First-principles data

Compound; Symmetry; Case; Functional; Remark; Result; measured
Ga4InZn3La2; P-4m2, #115; -; DFT-r2SCAN; -; "average QTAIM atomic volume of La 23.4 Å³; average QTAIM atomic volume of Zn 17.6 Å³; average QTAIM atomic volume of In 22.7 Å³; average QTAIM atomic volume of Ga 20.4 Å³"; -
CaScCu2Ge2; P-3m1; (11-20) surface, 6.3 Å film; DFT-PBEsol; -; computed E_g 0.00 eV; -
Mo5Si3 (100) on SrS (100); -; -; r2SCAN+rVV10; this method failed a lab check: work of separation; ideal work of separation 1.51 J/m^2; -
Ti3SbTe3; P63/m; -; r2SCAN+rVV10; metallic, and in good metals electrons carry most of the heat; "B/G 1.57; longitudinal speed of sound 3.86 km/s; shear wave velocity 2.27 km/s; mean sound speed 2.51 km/s; Debye temperature θ_D 251 K; minimum lattice thermal conductivity 0.52 W/mK"; -
CdPbLi2O4; I-42m, #121; -; DFT-r2SCAN; -; "valence-band hole effective mass within the ab plane 2.5 mₑ; m_h* (∥ c) 7.6 mₑ"; -
ZnMgSeS; R3m, #160; -; DFT-r2SCAN; -; "m_n* parallel to the (001) plane 0.17 mₑ; electron effective mass along c 0.24 mₑ"; -
SrCaO4; C2; +1.5% biaxial strain in the (001) plane; DFT (LDA); -; "energy relative to the unstrained structure 2.804 meV per atom; ⟨σ_∥⟩ (tension positive) 2.243 GPa"; -
PdSi3P2; P1; electrons; HSE06 + SOC; -; "(PF/τ)_max (300 K) 9.2 ×10¹⁰ W/(m K² s); (PF/τ)_max (600 K) 28 ×10¹⁰ W/(m K² s)"; -
amorphous W50B37Si8Ta5; -; -; DFT-r2SCAN; "a learned potential made the glass; this method failed its lab check"; "thermal conductivity (electronic + lattice) at 300 K 4.64 W/mK; κ_el(300 K) 4.16 W/mK; vibrational contribution to the thermal conductivity at 300 K 0.48 W/mK"; -
CuYO3(010) surface; Pbcm, #57; terminated by YO2 over Cu; DFT-r2SCAN; -; computed surface gap 0.79 eV; -
Nb5Ti2Hf3O15N5; P2_1, #4; -; DFT-HSE06; -; computed E_g 3.65 eV; -
CaAl2O4 (calcium monoaluminate); P2_1/m, #11; (101) surface plane, terminated by AlO over AlO3; DFT-r2SCAN; -; "unoccupied surface-state position below the conduction band edge 0.81 eV; mean of the two principal surface stresses (tension positive) 3.1 N/m"; -
ordered In0.75Al0.25P(11-20) surface; R-3m, #166; 5.7 Å thin film; DFT-r2SCAN; -; density of states N(E) averaged over approximately E_F ± 0.2 eV 0.500 states/eV per atom; -
Hf6Rb2O13; C2/m, #12; -; DFT-r2SCAN; -; "effective hole mass parallel to b 4.3 mₑ; valence-band hole effective mass at an angle of 4° to a 36 mₑ; m_h at 4° to the (001) plane normal 48 mₑ"; -
SnPb7Te8; Fm-3m, #225; -; HSE06 with spin-orbit coupling; -; SOC-induced band gap narrowing (HSE06) 0.73 eV; -
PuMnTlCl6; P-31c, #163; -; r2SCAN+U+rVV10; -; "electron effective mass for density of states calculations 11 mₑ; effective density of states in the conduction band at 300 K 9.7e+20 cm⁻³; energy separation to the next conduction band of the same spin 0.00 eV; spin splitting between the conduction band edges 1.68 eV; hole DOS effective mass 24 mₑ; effective valence band density of states (300 K) 2.9e+21 cm⁻³"; -
AlCdGe3Si3AsSe; R3m, #160; -; DFT-r2SCAN; -; volume 22.8 A^3/atom; -
TaYN2O; P3_221, #154; -; HLE17; doubtful; orientationally averaged effective hole mass (harmonic average) 1.425 mₑ; -
zircon-type PaSiO4; -; -; r2SCAN shifted to the HSE06 gap; -; "refractive index perpendicular to the c axis at 589 nm 1.84; refractive index along the c axis at 589 nm 1.87"; -
Ti2HfS3Se3; P3m1, #156; -; PBEsol+DMFT; -; "largest long-lived d-shell local moment in the paramagnetic state 0.032 μ_B; largest equal-time local magnetic moment of any d shell 1.446 μ_B"; -
Au4CoSc5; P4/mmm, #123; -; DFT-r2SCAN; -; "ħω_p 4.62 eV; root-mean-square Fermi velocity 5.17 ×10⁵ m/s; ρλ 12.9 ×10⁻¹⁶ Ω m²; ħω_p,min 2.26 eV; ħω_p (max) 5.43 eV; figure of merit ρλ along the optimal transport axis 9.83 ×10⁻¹⁶ Ω m²"; -
rock-salt manganese monoselenide; -; -; DFT-r2SCAN; -; volume 19.9 A^3/atom; volume 20.66 Å³/atom (diffraction)
Mg14NiCrO16; P4/mmm; -; r2SCAN+U; -; spin polarization of the current 12 %; -
TaCo2Te2; Pnma, #62; single copper impurity atom; r2SCAN+rVV10; "it replaces Co; with a chemical potential of 0.0 eV for the replaced atom"; ΔH_sol (elemental solute reference) 0.39 eV; -
CaPdB2O6; R-3, #148; -; r2SCAN shifted to the HSE06 gap; -; "refractive index perpendicular to the c axis at 589 nm 2.45; refractive index along the c axis at 589 nm 2.08"; -
V2SiO4; Fd-3m, #227; -; DFT-r2SCAN; -; "G 105 GPa; Young modulus 270 GPa"; -
ZnGeAs2; R3m; -; DFT-PBEsol; -; "density of states N(E) averaged over approximately E_F ± 0.2 eV 0.159 states/eV per atom; average Fermi velocity 4.843 10⁵ m/s; Drude plasma energy ħω_p along the c axis 1.875 eV; direction-averaged ρλ 53.80 10⁻¹⁶ Ω m²; (ρλ)_ab 48.11 10⁻¹⁶ Ω m²; ρλ figure of merit for c-axis transport 70.46 10⁻¹⁶ Ω m²"; -
Bi2NdO4I; P4/mmm, #123; Nd_Bi, growth conditions most conducive to defect formation; r2SCAN with HSE06 band edges; Its formation energy is below zero at every Fermi level, so either the crystal takes up this defect in bulk, or a competing phase that would limit it isn't listed; formation energy ΔE_f with the Fermi level at the center of the bandgap -0.14 eV; -
S (elemental sulfur); C2, #5; -; r2SCAN+rVV10; -; "pressure coefficient of the band gap dE_g/dP -145 meV/GPa; computed bandgap volume deformation potential α_V 1.65 eV; computed logarithmic volume derivative of the minimum direct bandgap 1.22 eV; bulk modulus −V(∂P/∂V) 11.4 GPa"; S (orthorhombic, Fddd): pressure slope of the gap -74 meV/GPa (298 K, indirect gap, up to 25 GPa, optical absorption), bulk modulus 7.7 GPa
anatase titanium(IV) oxide; -; nearest-neighbor F_O–Mg_Ti pair; DFT-HSE06; "the host may rearrange around F_O–Mg_Ti(+1); shallow levels aren't counted"; highest stable charge state 1 e; -
RuCaGe3; I4mm, #107; -; DFT-r2SCAN; -; "ħω_p 4.12 eV; root-mean-square Fermi velocity 4.98 ×10⁵ m/s; ρλ 15.4 ×10⁻¹⁶ Ω m²; ħω_p,min 3.90 eV; ħω_p (max) 4.23 eV; figure of merit ρλ along the optimal transport axis 14.6 ×10⁻¹⁶ Ω m²"; -
pyrochlore Ru2Tm2O7; -; calculated at 300 K; DFT-r2SCAN; -; "cubic force at classical thermal amplitudes (% of harmonic) 14; four-phonon share of heat-carrying phonon scattering in per cent 8; percent of lattice heat conduction due to interband phonon tunneling 11"; -